Calculations on TiPN<sub>3</sub> (space group Amm2, orthorhombic) with r2SCAN shifted to the HSE06 gap yield a refractive index n (λ → ∞) of 2.46, an optical permittivity ε<sub>opt</sub> of 6.03, an optical constant n at 589 nm of 2.69, a Δn(λ → ∞) of 0.364, an optical anisotropy Δn (589 nm) of 0.549 and a direct optical absorption onset E<sub>onset</sub> at 1 μm⁻¹ of 2.34 eV. Calculations on mobile electrons in Cu<sub>3</sub>AsS<sub>4</sub> (space group Pmn2<sub>1</sub>, orthorhombic) with r2SCAN + SOC (remark: The undoped crystal's own electrons and holes change the coefficient by 10 μV/K or more up to 10¹⁸ per cm³ at 300 K, up to 10¹⁹ at 600 K and up to 10²⁰ at 900 K, and the second set's often at heavier doping and lower temperature too. Those values hang on the gap, and on giving electrons and holes the same relaxation time. r2SCAN usually makes a gap too narrow. HSE06 gives these bands a gap of 0.94 eV) yield a peak thermoelectric power factor per relaxation time at 300 K of 10 ×10¹⁰ W/(m K² s), a peak thermoelectric power factor per relaxation time at 600 K of 25 ×10¹⁰ W/(m K² s) and a peak thermoelectric power factor per relaxation time at 900 K of 32 ×10¹⁰ W/(m K² s). With r²SCAN, we obtain for TiAgB (space group P-3m1, trigonal) an absorptive part of the interband relative permittivity at 0.5 eV of 83, an absorptive part of the interband relative permittivity at 0.75 eV of 84, an absorptive part of the interband relative permittivity at 1 eV of 50, an absorptive part of the interband relative permittivity at 1.25 eV of 35, an absorptive part of the interband relative permittivity at 1.5 eV of 26 and an absorptive part of the interband relative permittivity at 2 eV of 11. With RPA+ on HSE06's orbitals, we obtain for F migration by the interstitial mechanism in ZnS (zinc-blende, charge -1) (remark: this method missed its lab check) a migration energy for three-dimensional diffusion of 1.34 eV. Calculations on NiBi<sub>3</sub> (space group Pnma, orthorhombic) with r2SCAN+rVV10 yield a ΔE<sub>f</sub> of 0.0 eV/atom. When it is measured, the formation enthalpy is -0.02073 eV/atom (298.15 K, solution calorimetry in liquid Bi). Calculations on TaPt (space group P4/mmm, tetragonal) with r²SCAN yield a lightness in the CIE L*a*b* color space of 81, a color coordinate a* of 0.00, a b* coordinate in CIELAB colour space of 4 and a chroma C* of 4. Calculations on Tl<sub>2</sub>Te (dithallium telluride) (space group P-3m1, trigonal) with r2SCAN+rVV10 yield a cell volume per atom of 35 A^3/atom. When Tl2Te (C2/c) is measured, the volume is 32.68 Å³/atom (293 K, diffraction). Calculations on RbNa<sub>2</sub>ZrF<sub>8</sub> (space group P2/m, monoclinic) with r²SCAN yield a hole eff. mass (19° from [101]) of 30 mₑ.